Computed values

Within r2SCAN, Mg3TiAu4 (space group Pmmm) is found to have a largest spin moment within a sphere of 0.81 μB.
amorphous Al69B21Li5Si5 oxide was studied in r2SCAN (remark: a learned potential made the glass), where its static dielectric constant equals 7.308.
Within r2SCAN, triclinic calcium pyroborate (space group P-1) is found to have a mean Bader charge (Ca) of 1.63 e, a mean Bader charge (B) of 2.42 e and a mean Bader charge (O) of -1.62 e.
tetragonal CoBa3N2F (space group P4/mmm) was studied in r2SCAN, where its bulk modulus equals 64 GPa.
monoclinic SiSbTe3 (space group P21/m) was studied in rVV10 (remark: without LO-TO splitting), where its highest zone-center phonon frequency equals 250 cm⁻¹.
tetragonal lithium ruthenium boride LiRu2B2 (space group P4/mbm) was studied in r2SCAN, where its resistivity times mean free path along worst axis equals 14.7 ×10⁻¹⁶ Ω m².
trigonal cesium lithium uranium chloride CsLiUCl6 (space group P312) was studied in r2SCAN+U shifted to the HSE06 gap, where its refractive index at long wavelengths equals 1.62, its electronic permittivity equals 2.64, its refractive index at 589 nm equals 1.65, its birefringence at long wavelengths equals 0.008, its birefringence at 589 nm equals 0.010 and its Abbe number equals 35.
cubic intermetallic FeIr7 (space group Fm-3m) was studied in PBEsol (remark: not the ground state), where its volume equals 13.8 Å³ per atom.
monoclinic C14H12MnN2O6 (space group P21/c) was studied in r2SCAN+rVV10, where its energy above hull equals 212 meV/atom, its cohesive energy equals 5.16 eV/atom and its density equals 1.72 g/cm³.
Within optB88-vdW, Cu6Sn5 (space group C2/c) is found to have an isotropic shear modulus of 32.5 GPa, an isotropic Young's modulus of 85.6 GPa, an isotropic Poisson's ratio of 0.319, an elastic constant C11 of 130 GPa, an elastic constant C12 of 56.6 GPa and an elastic constant C13 of 53.6 GPa. As measured, Cu6Sn5 (C2/c) has a shear modulus of 32.68 GPa (293 K, from Young's modulus and Poisson's ratio measured in compression), a Young's modulus of 112.3 GPa (nanoindentation) and a Poisson's ratio of 0.31 (ultrasonic pulse-echo).
Sc2RuAg2 (space group I4/mmm) was studied in r2SCAN, where its shear modulus equals 47.4 GPa, its Young's modulus equals 125 GPa, its Poisson ratio equals 0.32, its density equals 7.62 g/cm³, its hydrostatic bulk modulus equals 112 GPa and its universal anisotropy index equals 0.37.
hexagonal sodium strontium phosphide NaSrP (space group P-62m) was studied in r2SCAN+SOC, where its undoped Seebeck coefficient (900 K) equals -599 μV/K.
trigonal Sb2Se (space group P-3m1) was studied in HSE06+D3, where its computed band gap equals 0.00 eV.
Within r2SCAN, tetragonal potassium vanadium nickel arsenide KVNiAs2 (space group I-4m2) is found to have an energy above hull of 0.0 meV/atom, a cohesive energy of 3.76 eV/atom and a density of 4.73 g/cm³.
The vacancy–indium complex (v_N–In_Ga) in gallium nitride was studied in HSE06 (remark: shallow levels aren't counted), where its highest stable charge equals 3 e and its lowest stable charge equals 0 e.
orthorhombic MgCu2SiSe2S2 (space group Fmm2) (at 300 kelvin) was studied in r2SCAN, where its cubic forces at classical thermal displacements percent of harmonic equals 20, its four phonon percent of heat carrying phonons scattering equals 13 and its tunnelling percent of conductivity equals 2.
monoclinic Cs2GeSe2S (space group C2/m) was studied in r2SCAN+rVV10, where its elastic constant (C46) equals -0.2 GPa.
monoclinic copper germanium sulfide (at 300 kelvin) was studied in r2SCAN, where its median free path (heat carriers) equals 140 nm, its median speed (heat carriers) equals 2.7 km/s and its median lifetime (heat carriers) equals 44 ps.
Within r2SCAN+rVV10, glassy La10.9Zr10.9Y7.1Ta6.3O64.7 (remark: a learned potential made the glass; this method failed its lab check; its conductivities tend to be low) is found to have a Allen-Feldman thermal conductivity at 300 K of 0.797 W/(m K) and a thermal diffusivity at 300 K of 0.347 mm²/s.
Within r2SCAN, MgZn (space group Pmma) is found to have a colour CIELAB (L*) of 92, a colour CIELAB (a*) of 3, a colour CIELAB (b*) of -2 and a colour CIELAB (C*) of 4.
Within r2SCAN, tetragonal intermetallic MnCu3 (space group I4/mmm) is found to have a largest spin moment within a sphere of 3.91 μB.
2H-copper scandium oxide (at 300 kelvin) was studied in r2SCAN, where its cubic forces at classical thermal displacements percent of harmonic equals 18, its four phonon percent of heat carrying phonons scattering equals 12 and its tunnelling percent of conductivity equals 1.
Within r2SCAN, trigonal intermetallic Ca4Pd2Au3 (space group P-3m1) is found to have a reflectance (450 nm) of 47 %, a reflectance (550 nm) of 63 %, a reflectance (633 nm) of 68 % and a reflectance (650 nm) of 69 %.
triclinic intermetallic Ag5Ga2Sn2 (space group P-1) was studied in r2SCAN, where its formation energy equals 0.09 eV per atom.